| crystal | symmetry | case | observed | functional | remark | result |
|---|---|---|---|---|---|---|
| alpha-Na2O4U | - | at a temperature of 300 K | - | r2SCAN | - | lattice thermal conductivity (a) 2.2 W/(m K); lattice thermal conductivity (b) 2.2 W/(m K); lattice thermal conductivity (c) 7.8 W/(m K) |
| monoclinic BaO3Sn2 | #5 | at a temperature of 300 K | - | r2SCAN | - | lattice thermal conductivity (a) 1.4 W/(m K); lattice thermal conductivity (b) 1.1 W/(m K); lattice thermal conductivity (c) 1.1 W/(m K) |
| orthorhombic Ag2Fr2Se4Zr | #21 | at a temperature of 300 K | - | r2SCAN+rVV10 | - | lattice thermal conductivity (a) 0.75 W/(m K); lattice thermal conductivity (b) 0.55 W/(m K); lattice thermal conductivity (c) 0.80 W/(m K) |
| monoclinic FeMnNiS3 | #11 | at a temperature of 300 K | - | r2SCAN+rVV10 | metallic, and in good metals electrons carry most of the heat; the lattice part leaves out scattering by electrons, so may be too high | lattice thermal conductivity (a) 2.5 W/(m K); lattice thermal conductivity (b) 3.9 W/(m K); lattice thermal conductivity (c) 3.4 W/(m K) |
| NbO2 | P21/c | at 300 K | NbO2 (I41/a): thermal conductivity = 2.9 W/(m K) (film, 52 nm, along c, 295 K, time-domain thermoreflectance) | r2SCAN | - | lattice thermal conductivity 9.0 W/(m K); isotopically pure lattice thermal conductivity 9.0 W/(m K); lattice thermal conductivity in 100 nm grains 6.3 W/(m K); lattice thermal diffusivity 3.3 mm²/s; isochoric heat capacity 2.70 MJ/(m³ K); heat capacity weighted anharmonic linewidth percent of frequency 1.9 |
| monoclinic Se2Si | #14 | at a temperature of 300 K | - | r2SCAN+rVV10 | - | lattice thermal conductivity 2.5 W/(m K); isotopically pure lattice thermal conductivity 2.6 W/(m K); lattice thermal conductivity in 100 nm grains 1.9 W/(m K); lattice thermal diffusivity 1.8 mm²/s; isochoric heat capacity 1.38 MJ/(m³ K); heat capacity weighted anharmonic linewidth percent of frequency 1.0 |
| orthorhombic AuBiO3 | #62 | at a temperature of 600 K | - | r2SCAN+rVV10 | - | lattice thermal conductivity 3.2 W/(m K); isotopically pure lattice thermal conductivity 3.2 W/(m K); lattice thermal conductivity in 100 nm grains 2.6 W/(m K); lattice thermal diffusivity 1.2 mm²/s; isochoric heat capacity 2.70 MJ/(m³ K); heat capacity weighted anharmonic linewidth percent of frequency 4.9 |
| rhombohedral Cr2GeNiO6 | #146 | at a temperature of 300 K | - | r2SCAN+U | - | lattice thermal conductivity 25 W/(m K); isotopically pure lattice thermal conductivity 25 W/(m K); lattice thermal conductivity in 100 nm grains 12 W/(m K); lattice thermal diffusivity 8.1 mm²/s; isochoric heat capacity 3.06 MJ/(m³ K); heat capacity weighted anharmonic linewidth percent of frequency 0.86 |
| tetragonal BaMnO4Sr | #107 | at a temperature of 600 K | - | r2SCAN+U | - | lattice thermal conductivity 3.3 W/(m K); isotopically pure lattice thermal conductivity 3.3 W/(m K); lattice thermal conductivity in 100 nm grains 2.7 W/(m K); lattice thermal diffusivity 1.2 mm²/s; isochoric heat capacity 2.86 MJ/(m³ K); heat capacity weighted anharmonic linewidth percent of frequency 5.1 |
| monoclinic CeK2Na2O4 | #12 | at a temperature of 300 K | - | r2SCAN | - | lattice thermal conductivity (a) 3.0 W/(m K); lattice thermal conductivity (b) 5.5 W/(m K); lattice thermal conductivity (c) 3.5 W/(m K) |
| Co2O3 | Pbca | at 600 K | - | r2SCAN+U | - | lattice thermal conductivity 24 W/(m K); isotopically pure lattice thermal conductivity 24 W/(m K); lattice thermal conductivity in 100 nm grains 15 W/(m K); lattice thermal diffusivity 5.5 mm²/s; isochoric heat capacity 4.39 MJ/(m³ K); heat capacity weighted anharmonic linewidth percent of frequency 0.71 |
| monoclinic AgO6SbSr2 | #14 | at a temperature of 300 K | - | r2SCAN | - | lattice thermal conductivity 4.4 W/(m K); isotopically pure lattice thermal conductivity 4.4 W/(m K); lattice thermal conductivity in 100 nm grains 3.5 W/(m K); lattice thermal diffusivity 1.9 mm²/s; isochoric heat capacity 2.35 MJ/(m³ K); heat capacity weighted anharmonic linewidth percent of frequency 2.5 |